When ZrNi6Sn (P4/mmm) is calculated with r²SCAN, the lightness in the CIE L*a*b* color space is 82, the CIELAB red-green coordinate a* is 1, the b* is 11 and the C*<sub>ab</sub> is 11.
We ran r²SCAN on Mg<sub>3</sub>ZnMo<sub>4</sub>O<sub>16</sub> (C2, #5) and found that its average electron effective mass is 1.64 m0.
We ran r²SCAN on Ba<sub>2</sub>CaWN<sub>4</sub> (Fddd, #70) and found that its rms displacement of W along the a axis at 298 K is 0.069 Å, its root-mean-square displacement of tungsten atoms along b at 298 K is 0.062 Å, its root mean square atomic displacement (W, ∥ c, 298 K) is 0.081 Å, its rms displacement of N along the a axis at 298 K is 0.121 Å, its root-mean-square displacement of nitrogen atoms along b at 298 K is 0.121 Å and its root mean square atomic displacement (N, ∥ c, 298 K) is 0.128 Å.
We ran AM05 on CoPt<sub>2</sub> (Immm, #71) (spins up-up-down-down) and found that its total magnetic moment per atom is 0.0 Bohr magnetons per atom.
When DyAsSe (Pnma, #62) is calculated with r²SCAN, the average Dy Bader charge is 1.81 e, the average As Bader charge is -0.56 e and the average Se Bader charge is -1.24 e.
When Cu<sub>2</sub>O (dicopper oxide) (Cmcm, #63) is calculated with r2SCAN + SOC (remark: The undoped crystal's own electrons and holes change the coefficient by 10 μV/K or more up to 10¹⁸ per cm³ at 600 K and up to 10¹⁹ at 900 K, and the second set's often at heavier doping and lower temperature too. Those values, of which some even have their sign reversed, hang on the gap, and on giving electrons and holes the same relaxation time. r2SCAN usually makes a gap too narrow. HSE06 gives these bands a gap of 1.89 eV), the undoped a-axis Seebeck coefficient at 600 K is -186 μV K⁻¹, the undoped a-axis Seebeck coefficient at 900 K is -135 μV K⁻¹, the Seebeck tensor component S<sub>bb</sub> at 600 K without doping is 386 μV K⁻¹, the Seebeck tensor component S<sub>bb</sub> at 900 K without doping is 199 μV K⁻¹, the Seebeck coefficient S<sub>c</sub> of the undoped material at 600 K is -270 μV K⁻¹ and the Seebeck coefficient S<sub>c</sub> of the undoped material at 900 K is -200 μV K⁻¹.
When Pm-3n V3Sn(100) on R-3c Ga2O3(10-11) is calculated with r2SCAN+rVV10 (remark: this method failed a lab check: work of separation), the work of separation (WoS) is 2.91 J/m2.
When Mg replacing Ga (MgGa) in Sr<sub>3</sub>Ga<sub>2</sub>P<sub>4</sub> (C2/c, #15) (in the growth that favours it most) is calculated with r2SCAN with HSE06 band edges, the E<sub>form</sub> at the VBM (q = +1) is 1.03 eV, the E<sub>form</sub> at the VBM (q = 0) is 0.98 eV and the E<sub>form</sub> at the VBM (q = -1) is 1.00 eV.
When Ag<sub>2</sub>In<sub>2</sub>Se<sub>3</sub>S (C2, #5) is calculated with HSE, the formation energy from the elements is -0.6 eV atom⁻¹.
When cubic Ba<sub>2</sub>BiTaO<sub>6</sub> (Fm-3m, #225) is calculated with GGA-PBEsol, the formation energy from the elements is -2.6 eV atom⁻¹.
When L21 LuCu<sub>2</sub>In is calculated with r2SCAN+rVV10, the cell volume per atom is 17 Å3/atom. As measured, LuCu2In (Fm-3m) has a volume of 17.24 Å³/atom (diffraction).
When Sc4Au2O (I4/mmm) is calculated with r²SCAN, the formation energy from the elements is -1.4 eV atom⁻¹.